Calculations on RhPt (Pmmn) with r²SCAN yield an average Bader charge of Rh of 0.16 e and an average Bader charge of Pt of -0.16 e.
Calculations on a vacancy on the Mg sublattice in Mg2VN3 (Cmc21) (growth conditions giving the lowest defect formation energy) with r2SCAN with HSE06 band edges yield a charge-state +3 formation energy (EF at the VB maximum) of 3.15 eV, a charge-state 0 formation energy (EF at the VB maximum) of 6.21 eV, a charge-state -1 formation energy (EF at the VB maximum) of 6.43 eV and a charge-state -2 formation energy (EF at the VB maximum) of 7.52 eV.
With r²SCAN, we obtain for ordered Ge0.75Si0.25 (P-4m2) a G of 60 GPa and a modulus of elasticity in tension of 142 GPa.
Calculations on Hf5Nb (P-62m) with r²SCAN yield a perceptual lightness L* of 82, an a* coordinate in CIELAB color space of -3, a b* of 2 and a colour coordinate C* (CIELAB) of 3.
Calculations on SrCoRuP2 (I-4m2) with r²SCAN yield a reflectance at a wavelength of 450 nm of 42 %, a reflectance at a wavelength of 550 nm of 42 %, a reflectance at a wavelength of 633 nm of 44 % and a reflectance at a wavelength of 650 nm of 46 %.
Calculations on Y2AgSe (R-3m) with r2SCAN+rVV10 yield an Y 4d contribution to N(EF) in states per eV per Y atom of 0.97, an Ag 4d contribution to N(EF) in states per eV per Ag atom of 0.072 and a Se 4p contribution to N(EF) in states per eV per Se atom of 0.050.
Calculations on the (100) facet of Sc2Se2Te (Immm) (3.9 Å thick layer) with HSE yield an average nearest-neighbour interatomic distance of 2.548 angstrom, a z_max − z_min of the slab's atomic positions of 3.364 angstrom and a smallest interatomic separation of 2.513 angstrom.
With r2SCAN + spin-orbit coupling, we obtain for holes in Sc2Mo3Si4 (Pnma) (remark: The undoped crystal's own electrons and holes change the coefficient by 10 μV/K or more up to 10²¹ per cm³ at 300 K, up to 10²¹ at 600 K and up to 10²¹ at 900 K, and the second set's often at heavier doping and lower temperature too. Those values, of which some even have their sign reversed, hang on the overlap, and on giving electrons and holes the same relaxation time. HSE06 gives these bands no gap) an absolute Seebeck coefficient S(T = 900 K) at doping level N = 1e+18 cm⁻³ of -14 uV/K, an absolute Seebeck coefficient S(T = 900 K) at doping level N = 1e+19 cm⁻³ of -14 uV/K, an absolute Seebeck coefficient S(T = 900 K) at doping level N = 1e+20 cm⁻³ of -11 uV/K and an absolute Seebeck coefficient S(T = 900 K) at doping level N = 1e+21 cm⁻³ of 17 uV/K.
With r²SCAN, we obtain for Hf6FeSb2 (P-62m) a N(EF) with SOC of 0.55 per eV per atom.
Calculations on KH2PO2 (C2/c) with r2SCAN+rVV10 yield a cell volume per atom of 13 Å3/atom. Experimentally, it has a volume of 14.32 Å³/atom (296 K, diffraction).
With r2SCAN with HSE06 band edges, we obtain for S on Cl's site in Ca2VO4Cl (Pbcm) a zero-phonon line energy E_ZPL for capture of a hole by the defect with charge -1 of 2.72 eV, a relaxation energy for hole capture in charge state -1 of 0.92 eV, an average phonon energy ⟨ħω⟩ for hole trapping at a defect of charge -1 of 38 meV, a lower limit on the Huang–Rhys factor for hole capture by a center of charge -1 of 23.8, a classical barrier for nonradiative hole capture in charge state -1 of 0.89 eV and a peak emission energy Eem for hole capture at charge -1 (if radiative) of 1.81 eV.
With r²SCAN, we obtain for AgCrHfS4 (Cm) an effective mass of electrons of 0.73 m_e.